Calculations on Ti2Pt2GeSi in P-4m2 with r²SCAN0 yield a computed Eg^dir of 2.568 eV. With PBE+SOC, we obtain for CdZnTiSe4 in I-4 a computed Eg^dir of 1.297 eV. Calculations on InScN2 in P-4m2 with GW (G0W0@PBE) yield a computed Eg^dir of 2.751 eV. With GGA-PBEsol, we obtain for 3C-carborundum in F-43m a computed Eg^dir of 4.444 eV. In experiments on SiC (F-43m), the smallest direct gap is 6.0 eV (cubic, 300 K). With PBEsol+D3(BJ), we obtain for a nanosheet of GaTeCl in Pnnm (3-layer-thick film) a computed Eg^dir of 2.195 eV. Calculations on half-Heusler ScNiSb in F-43m (under biaxial strain of +2.25% in the (001) plane) with vdW-DF-cx yield a computed Eg^dir of 1.158 eV. Calculations on MgZnO2 in P-6m2 with GGA-PBEsol yield a computed Eg^dir of 1.959 eV. Experimentally, MgZnO2 (alloy, P63mc) has a band gap of 4.5 eV (film). Calculations on rock-salt CaO in Fm-3m (-1.6% uniaxial strain along [111]) with DFT-LDA yield a computed Eg^dir of 3.799 eV. Experimentally, unstrained CaO (NaCl type, Fm-3m) has a smallest direct gap of 6.88 eV (single crystal, 2 K, direct gap at X point). Calculations on Sr2PdO3 in Immm with HSE03 yield a computed Eg^dir of 1.999 eV. Calculations on NaNCS in R3m with GW (G0W0@PBE) yield a computed Eg^dir of 6.761 eV. With HSE06@PBE, we obtain for the (100) facet of IrSbTe in Pca21 (t_film = 6.4 Å) a computed Eg^dir of 0.922 eV. With DFT-LDA, we obtain for CaZn2P2 in P-3m1 (10 GPa) a computed Eg^dir of 1.157 eV. With HSE, we obtain for the (100) facet of gallium(III) phosphate in I-4 (t_film = 7.4 Å) a computed Eg^dir of 5.035 eV. Experimentally, bulk GaPO4 (P3121) has a band gap of 7.1 eV. Calculations on Ba2CdWO6 in Fm-3m (on the lattice of Ba2MgWO6) with PBE0@PBE yield a computed Eg^dir of 5.677 eV. With vdW-DF-cx, we obtain for pyrite-type RuS2 in Pa-3 a computed Eg^dir of 0.763 eV. Experimentally, it has a smallest direct gap of 1.85 eV. With GW (G0W0@PBE), we obtain for cubic barium difluoride in Fm-3m (10 GPa) a computed Eg^dir of 10.31 eV. When BaF2 (fluorite, Fm-3m) at ambient pressure is measured, the smallest direct gap is 11.0 eV (single crystal, Γ15-Γ1 interband transition, above exciton peak, reflection spectra). With GGA-PBE, we obtain for SnSiO4 in Cmmm a computed Eg^dir of 1.841 eV. Calculations on Cs2NaBiCl6 in Fm-3m with HSE06@PBE yield a computed Eg^dir of 4.841 eV. With PBE+D3(BJ), we obtain for calcium difluoride in Fm-3m (biaxially strained by -3% in the (001) plane, cell otherwise fixed) a computed Eg^dir of 7.765 eV. Experimentally, unstrained CaF2 (fluorite, Fm-3m) has a smallest direct gap of 11.7 eV (single crystal, Γ15-Γ1 interband transition, above exciton peak, reflection spectra). With HSE, we obtain for aluminium trichloride in C2/m (under biaxial strain of +0.75% in the (001) plane) a computed Eg^dir of 6.672 eV. Calculations on rock-salt BaTe in Fm-3m (+2% biaxial strain in the (110) plane, other dimensions held) with HSE06@PBE yield a computed Eg^dir of 2.611 eV. With PBEsol0, we obtain for zinc-blende InSb in F-43m (at 4 GPa) a computed Eg^dir of 1.272 eV. In the lab, InSb (sphalerite, F-43m) at ambient pressure shows a band gap of 0.18 eV (at Γ). Calculations on VPO5 in C2/c with HSE yield a computed Eg^dir of 2.331 eV. Calculations on ZrPtS4 in C2/m (+0.75% biaxial strain in the (100) plane) with PBE+D3(BJ) yield a computed Eg^dir of 0.719 eV. Calculations on cubic sodium monosulfide (6 GPa) with GW (G0W0@PBE) yield a computed Eg^dir of 4.879 eV. Calculations on a nanosheet of PtSSe with HSE yield a computed Eg^dir of 2.449 eV. With HSE06@PBE, we obtain for GeHf2O6 in C2 a computed Eg^dir of 6.119 eV. Calculations on pyrite FeS2 in Pa-3 with vdW-DF-cx yield a computed Eg^dir of 0.319 eV. Calculations on α-sodium aluminum dioxide with GW (G0W0@PBE) yield a computed Eg^dir of 7.333 eV. Calculations on ZrSiC2 in R3m with GGA-PBEsol yield a computed Eg^dir of 0.976 eV. Calculations on trigonal trimagnesium diantimonide with DFT-LDA (remark: doubtful: the gap is so narrow that the bands may be crossed or inverted) yield a computed Eg^dir of 1.219 eV. Calculations on Nowotny–Juza lithium zinc nitride with GW (G0W0@PBE) yield a computed Eg^dir of 1.349 eV. Experimentally, it has a band gap of 1.98 eV (photoacoustic spectroscopy).